## c-Zr₃N₄
optB86b-vdW results
heat of formation: -1.75 eV/atom

## PuPt₂GeH (space group Cmcm, No. 63)
DFT-r2SCAN results
mean Bader effective charge QB of Pu: 1.56 e
mean Bader effective charge QB of Pt: -0.87 e
mean Bader effective charge QB of Ge: 0.33 e
mean Bader effective charge QB of H: -0.16 e

## BaCuMnTe₃ (space group Cmcm, No. 63)
r2SCAN with spin–orbit coupling results
magnetocrystalline anisotropy constant: 2.36 MJ/m³
MAE: 2.5 meV per magnetic atom
anisotropy field: 21 T
magnetic hardness parameter κ: 6.05
theoretical limit of the magnetic energy product (BH)_max: 16 kJ/m³
magnetic polarization J (spin only): 0.28 T

## Sr₂AgAs (space group Amm2, No. 38)
r2SCAN+rVV10 results
mean Bader effective charge QB of Sr: 1.35 e
mean Bader effective charge QB of Ag: -1.04 e
mean Bader effective charge QB of As: -1.67 e

## FeF₃ (space group R3̄, No. 148)
r2SCAN+U+rVV10 shifted to the HSE06 gap results
direct absorption onset at α = 1 μm⁻¹: 5.18 eV
computed absorption edge offset above Eg: 0.01 eV
direct absorption onset at α = 10 μm⁻¹: 5.26 eV
direct absorption coefficient at 589 nm: 0.00 per μm
ideal solar cell efficiency η (thickness L = 0.5 μm, direct absorption): 0.0 %

## RbNaPuBr₆ (space group P3̄1c, No. 163)
r2SCAN+rVV10 results
effective density of states at the valence band edge at 300 K: 1.5e+20 cm^-3
energy separation to the next valence band of the same spin: 0.00 eV
absolute VBM↑–VBM↓ separation: 0.39 eV

## KN₃ (space group P4/mmm, No. 123)
DFT-PBEsol results
cell volume per atom: 17.0 Å^3/atom
experimental value: KN3 (I4/mcm): volume 16.62 Å³/atom (diffraction)

## YCu₂InO₄ (space group P3̄m1, No. 164)
DFT-r2SCAN results
remark: without LO-TO splitting
highest-frequency Γ mode without LO–TO splitting: 730 cm⁻¹